Computed values

| Formula | Symmetry | System | observed | Theory | Remark | Result |
|---|---|---|---|---|---|---|
| monoclinic Sr3UO6 (tristrontium uranate) | P21/c | - | - | r2SCAN shifted to the HSE06 gap + SOC | - | direct absorption edge (α = 1 μm⁻¹) 4.01 eV; calculated absorption onset relative to the band gap 0.18 eV; direct absorption edge (α = 10 μm⁻¹) 5.45 eV; direct-transition absorption coefficient α(589 nm) 0.00 per μm; ideal PCE at 0.5 μm absorber thickness (direct transitions only) 0.0 % |
| Pd4AuSn | C2/m | (100) surface, 16.7 Å film | - | DFT (r2SCAN) | - | E_surf 1.5 J/m² |
| orthorhombic YOF (yttrium oxyfluoride) | Pbca | - | - | DFT (r2SCAN) | - | conduction-band Fröhlich electron–phonon coupling constant 4.50; electron polaron binding energy 318 meV; e⁻ polaron eff. mass 5.8 mₑ; Fröhlich polaron coupling constant for holes 5.19; binding energy of the hole polaron 372 meV; mean polar LO phonon energy 66 meV |
| monoclinic Be2Bi3SbSi2 | C2 | - | - | hybrid DFT (HSE06) | - | calculated bandgap energy 0.7 eV |
| monoclinic Ag2BaS2Se2Si | C2 | electrons in the conduction band | - | HSE06 + SOC | - | Seebeck coefficient (1e+18 cm⁻³ doping, 900 K) -490 uV/K; Seebeck coefficient (1e+19 cm⁻³ doping, 900 K) -298 uV/K; Seebeck coefficient (1e+20 cm⁻³ doping, 900 K) -146 uV/K |
| tetragonal AuPt2Zn intermetallic | I-4m2 | -3% equibiaxial strain in (001), other strain components zero | - | r2SCAN+D3(BJ) | - | DOS within ~0.2 eV of E_F 0.540 states/eV per atom; Fermi velocity averaged over the Fermi surface 4.664 10⁵ m/s; energy relative to the unstrained structure 40.94 meV/atom; half-trace of the in-plane stress tensor (compression negative) -15.74 GPa |
| tetragonal Ta4Ni5Sn5 intermetallic | I-4 | - | - | DFT (r2SCAN) | - | n(Ta 5d) per atom summed over filled states 4.0; mean energy of the filled tantalum 5d states measured from the valence band edge -2.23 eV; n(Ni 3d) per atom summed over filled states 8.8; mean energy of the filled nickel 3d states measured from the valence band edge -2.36 eV; n(Sn 5s) per atom summed over filled states 1.4; mean energy of the filled tin 5s states measured from the valence band edge -7.66 eV |
| cubic MgAgNiAl intermetallic | F-43m | - | - | DFT (LDA) | without LO-TO splitting | maximum zone-center phonon frequency (no LO-TO splitting) 305 cm⁻¹ |
| monoclinic CsH3Li2O3 | P21/m | - | - | DFT (r2SCAN) | - | shortest O–H bond length 0.96 Å; shortest Li–O bond length 1.93 Å; shortest Cs–O bond length 3.03 Å |
| monoclinic strontium vanadium fluoride (SrVF5) | C2/c | - | - | r2SCAN+U | - | elastic stiffness C11 154 GPa; elastic stiffness C12 23.9 GPa; elastic stiffness C13 53.6 GPa; elastic stiffness C22 122 GPa; elastic stiffness C23 52.1 GPa; elastic stiffness C33 102 GPa |
| Ta2Ni9Ge | P4/mmm | - | - | DFT (r2SCAN) | - | C_abs/V of a small sphere in water (400–700 nm) 9.6 μm²/μm³; C_abs/V of a small sphere in water (700–1350 nm) 2.6 μm²/μm³ |
| La16Ni7TiIr8O48 | P-1 | - | - | r2SCAN+U | - | volume per atom 12 Å3/atom |
| Y2ZnPdO6 | P21/c | - | - | DFT (r2SCAN) | - | electron effective mass 2.30 mₑ |
| hexagonal ordered Hf0.125Zr0.875 | P-6m2 | spin-orbit: if heavy | - | Ziman's formula (on r2SCAN's electron-phonon coupling, with PBEsol's spin-orbit correction) | - | relative temperature coefficient of the electron-phonon resistivity, d(ln ρ)/dT, at 300 K 0.350 % per K |
| Ni2GeO4 | Fd-3m | +1% biaxial strain in the (001) plane | - | PET-OMat-S (machine-learned potential) | - | energy relative to the unstrained structure 1.713 meV/atom; half-trace of the in-plane stress tensor (compression negative) 2.610 GPa |
| tetragonal lanthanum osmium silicide (LaOsSi) | P4/nmm | - | - | DFT (r2SCAN) | - | ρλ along the worst axis 17.4 ×10⁻¹⁶ Ω m² |
| P-3m1 SrZn2As2(0001) on P63/mmc WSe2(0001) | - | - | - | r2SCAN+rVV10 | - | work of separation 0.359 J/m²; minimum distance across the interface d_min 2.98 Å; interfacial dipole shift 0.255 eV |
| hexagonal titanium gold tin nitride (Ti4AuSnN2) | P-6m2 | - | - | DFT (r2SCAN) | - | volume per atom 14 Å3/atom |
| Pna21 MgSiN2(010) on 4H SiC(11-20) | - | - | - | r2SCAN+rVV10 with HSE06 band edges | - | band offset VBM(MgSiN2) − VBM(SiC) -1.91 eV; band offset CBM(MgSiN2) − CBM(SiC) 0.540 eV |
| triclinic Ag5Ga2 intermetallic | P-1 | - | - | PET-OMat-S (machine-learned potential) | - | wavenumber of the lowest-lying optical phonon at the Brillouin zone centre (negative if imaginary) 57.26 cm⁻¹ |
| CaMg5As4 | P-3m1 | - | - | DFT (r2SCAN) | - | K/G 1.78; longitudinal speed of sound 5.37 km/s; transverse sound velocity 3.04 km/s; mean sound speed 3.38 km/s; characteristic Debye temperature Θ 358 K; minimum lattice thermal conductivity 0.81 W/(m·K) |
| monoclinic strontium indium protactinium selenide (Sr2In3PaSe6) | C2/m | - | - | hybrid DFT (HSE06) | - | calculated bandgap energy 1.7 eV |
| orthorhombic strontium manganese tantalum nitride (SrMnTa2N4) | Cmcm | - | - | DFT (r2SCAN) | - | shear modulus 121 GPa; Young's modulus 304 GPa; Poisson's ratio 0.25; crystallographic density D_x 9.76 g cm⁻³; bulk modulus of elasticity 203 GPa; elastic anisotropy (universal index) 0.10 |
| KPd2Sb2 | C2/m | - | - | r2SCAN+rVV10 | - | main component V_zz of the EFG tensor at K -1.48 ×10²¹ V/m²; η_Q(K) 0.63; magnitude of the K quadrupole coupling constant 2.16 MHz; highest nuclear quadrupole resonance frequency of potassium 1.15 MHz; main component V_zz of the EFG tensor at Pd 4.25 ×10²¹ V/m²; η_Q(Pd) 0.83 |
| orthorhombic bismuth titanium oxide (Bi3TiO7) | C2221 | - | - | DFT (r2SCAN) | - | crystallographic density D_x 8.48 g cm⁻³ |
| tetragonal copper cadmium indium sulfide (CuCd2InS4) | I-42m | - | - | HSE06 + SOC | - | σ/τ at zero doping and T = 900 K 0.00089 ×10¹⁸ per Ω m s |
| Y3Ru2Ag | P4/mmm | - | - | DFT (r2SCAN) | - | shear modulus 41.0 GPa; Young's modulus 107 GPa; Poisson's ratio 0.31; crystallographic density D_x 7.60 g cm⁻³; bulk modulus of elasticity 92.3 GPa; elastic anisotropy (universal index) 0.41 |
| monoclinic lithium copper niobium oxide (Li23CuNb8O32) | Cm | - | - | hybrid DFT (HSE06) | - | calculated bandgap energy 3.3 eV |
| hexagonal Bi2N2Pb3Sr3 | P-6m2 | 1:1 superlattice | - | DFT (LDA) | - | DOS within ~0.4 eV of E_F 0.186 states/eV per atom |
| YAgZn11 | C2/m | - | - | DFT (r2SCAN) | - | imaginary part of the dielectric constant due to interband transitions at 3 eV 17; imaginary part of the dielectric constant due to interband transitions at 5 eV 4.6 |
| CaSnIrO6 | P-31c | at 600 K | - | DFT (r2SCAN) | - | lattice thermal conductivity along the a axis within a single 100 nm grain 3.5 W/(m·K); single-grain lattice thermal conductivity κ_l (b axis, 100 nm grain) 3.5 W/(m·K); κ_L along c in a single 100 nm grain 1.6 W/(m·K) |
| tetragonal sodium scandium oxide (NaScO2) | I41/amd | - | NaScO2 (R-3m): volume = 11.77 Å³/atom (diffraction) | LAK | - | volume per atom 12 Å3/atom |